Calculated properties

Calculations on Sr(OH)Cl·H2O in Cm with r²SCAN yield a volume of 15 Å³/atom.
Calculations on ThU₂Se₃S₃ in P-62m with r²SCAN yield a volume of 23 Å³/atom.
Calculations on magnesium carbodiimide in R3m with r²SCAN yield a density of 2.02 g/cm³, an energy above competing phases of 169 meV/atom and a cohesive energy of 5.31 eV/atom.
Calculations on CsBaF₃ in Pnma with r²SCAN yield a density of 4.41 g/cm³, an energy above competing phases of 56 meV/atom and a cohesive energy of 4.67 eV/atom.
Calculations on ThZrO₄ in P2₁/m with HSE06 yield a calculated least direct gap of 5.05 eV and a density of 8.62 g/cm³.
Calculations on A15 Mo₃Ga with PBEsol yield a density of 10.00 g/cm³, a mean distance to the nearest neighbour of 2.530 Å, a lattice constant a of 4.915 Å and a mean distance from the Ga site to its 12 nearest neighbours of 2.747 Å. As measured, it has a = 4.939 Å (65 K, diffraction).
Calculations on a (101)-oriented YScAu surface in Pnma with r²SCAN yield a work function of 3.1 eV.
With r²SCAN+rVV10, we obtain for LaMnSbO in P4/nmm a volume of 21 Å³/atom.
Calculations on Li2Zn3SiSb4 in I-42m with PBEsol yield a formation energy of -0.2 eV/atom.
Calculations on GaAs with 10^19 beryllium dopant atoms per cubic centimetre, synthesized at 875 °C with the anion share set to 0.45 with VASP (PBEsol with hybrid band edges) (remark: in holes, at the solubility limit) yield a log10 of the doping limit per cm³ of 20.01.
With HSE06, we obtain for GeSi₂ in C2/c a calculated smallest direct gap of 1.111 eV.
Calculations on TaO2Cl in Cmcm with r²SCAN+rVV10 yield a density of 6.54 g/cm³, an energy above competing phases of 9 meV/atom and a cohesive energy of 6.52 eV/atom.
With r²SCAN+rVV10, we obtain for tetraphosphorus nonaoxide in R-3c a formation energy of -2.0 eV/atom.
Calculations on C substituting for N (site 8 of 8) in SnGeSiN4 in Pm (12.5% C) with PBEsol yield a lattice constant a of 8.063 Å, a lattice constant b of 3.166 Å, a lattice constant c of 8.195 Å, a mean distance from the doped site to its 3 nearest neighbours of 1.907 Å and a change in volume per atom of 2.743 %.
With r²SCAN+rVV10, we obtain for ThGeTe₄ in Cmc2₁ a volume of 34 Å³/atom.
Calculations on half-Heusler titanium nickel stannide (external pressure of 5 GPa) with PBE yield an electron effective mass of 0.75 m_e. In the lab, TiNiSn (half-Heusler, F-43m) shows an electron mass of 1.9 m_e (polycrystal, 1.3e+19 carriers per cm³, 298 K, density-of-states, derived from Seebeck coefficient and carrier density, minor Ti6Sn5 and Sn phases, Seebeck and Hall).